1. Cs2AuH2 (P-3m1): rev-vdW-DF2 mass density 4.23 g/cm^3, ΔE vs. competing phases 57 meV atom⁻¹, density of states at the Fermi energy 0.41 per eV per atom
2. TmCr(BO3)2 (R-3): GGA-PBE bulk modulus B 166 GPa
3. rock salt IRb: LDA bulk modulus B 15 GPa [expt.: bulk modulus 10.5 GPa (NaCl structure, 298 K, adiabatic)]
4. Hg2LiMg (P4/mmm): r²SCAN r2SCAN resistivity of a square wire of width 8 nm at 300 K 15.2 uOhm cm
5. LiO6Sr3Ta (R-3c): r²SCAN static dielectric constant 20.6
6. hcp Zn, (11-20) biaxial strain, ε = +4.5%: PET-MAD-S 1.6 (machine-learned potential) (remark: doubtful: it relaxed to a cell whose proportions differ from the given one's by over 8%) volume per atom 16.3 Å3/atom [expt.: unstrained Zn (P63/mmc): volume 15.21 Å³/atom (diffraction)]
7. GdPt (Fm-3m): GGA-PBE largest atom-resolved magnetic moment 6.93 μ_B, magnetization 0.00 T, magnitude of the spin polarisation of the Fermi-level density of states 0.0 %, lowest energy among non-FM spin configurations, referenced to FM -5 meV per magnetic atom [expt.: GdPt (Pnma): saturation moment per atom 3.35 μB (polycrystal, 4.2 K, spontaneous magnetization)]
8. fluorite-type LaH2 (Fm-3m): GGA-PBEsol bulk modulus B 67 GPa [expt.: bulk modulus 66.7 GPa (at room temperature, by high-pressure x-ray diffraction)]
9. BrCaCl2In (Cmcm): r2SCAN+rVV10 mass density 3.52 g/cm^3, ΔE vs. competing phases 43 meV atom⁻¹, E_coh per atom 3.73 eV/atom
10. HPd (P63mc): anisotropic Eliashberg theory in r2SCAN r2SCAN superconducting critical temperature from the anisotropic Eliashberg equations 2.4 K [expt.: HPd (phase not stated): superconducting temperature 8.8 K (H-implanted Pd, maximum, ion/Pd ratio 1.0)]
11. CaZn(SCN)4 (P-1): r²SCAN electronic part of the relative permittivity at the r²SCAN level 3.18
12. cubic SrF2 (Fm-3m), (111) surface, 13.5 Å film: PET-MAD-S 1.6+D3(BJ) (machine-learned potential) surface energy σ 0.55 J/m² [expt.: surface energy 0.356 J/m² (single crystal, (111) face, cleavage)]
13. CaPd2As2 (I4/mmm): LAK density of states within about 0.2 eV of the Fermi energy 0.356 states/eV per atom
14. AlAs2B (R3m): B3LYP theoretical direct gap Eg,dir 1.749 eV
15. Cl3RbY (P63/mmc): r2SCAN+rVV10 net magnetization 0.00 μB per atom
16. CrH(NH2)2 (C2/c): r²SCAN net magnetization 0.00 μB per atom
17. Ba2Mn3O8 (C2/m): GGA-PBE largest atom-resolved magnetic moment 2.39 μ_B, magnetization 0.00 T, lowest energy among non-FM spin configurations, referenced to FM -50 meV per magnetic atom
18. Cl4I2K2Te (C2/m): r2SCAN+rVV10 frequency of the lowest Γ-point optical mode 44 cm^-1, max. Gamma-point phonon frequency (incl. LO/TO splitting) 282 cm^-1
19. B2CaO6Zr (R-3): r²SCAN theoretical bandgap energy 5.05 eV
20. CaMg2Sb2 (P-3m1): r²SCAN electron DOS mass 1.09 m_0, minimum directional electron effective mass 0.24 m_0, effective electron mass mn* in the direction of largest mass 1.25 m_0, splitting between the lowest and next conduction bands at the conduction band minimum 1.70 eV, density of states effective mass of holes mdh 0.41 m_0, mh* along the lightest direction 0.15 m_0
21. NaCl-type CTh: PBEsol, quasi-harmonic to first order αL (directional mean, 300 K, PBEsol) 7.2 ppm/K, average αL (PBEsol, 300–1000 K) 7.5 ppm/K, thermodynamic Gruneisen parameter γth from PBEsol at T = 300 K 1.47, thermal pressure coefficient αK_T at 300 K (PBEsol) 3.02 MPa/K [expt.: linear thermal expansion coefficient 6.48 10⁻⁶/K (rock salt)]
22. AlN, (0001) biaxial strain, ε = -1.5%: GW (G0W0@PBE) theoretical direct gap Eg,dir 5.996 eV [expt.: unstrained AlN (wurtzite, P63mc): band gap 6.28 eV (300 K)]
23. LaO12Sb5 (R-3m): Boltzmann equation in r2SCAN avg. lattice thermal conductivity (LTC) at 300 K with the r2SCAN meta-GGA 5.3 W m⁻¹ K⁻¹
24. CdSe2Sn (R-3m): GGA-PBEsol mass density 6.620 g/cm^3, mean nearest-neighbour (NN) spacing 2.871 Å, a-axis length 4.126 Å, lattice parameter c 19.85 Å, average distance from the Sn site to its 6 nearest neighbors 2.964 Å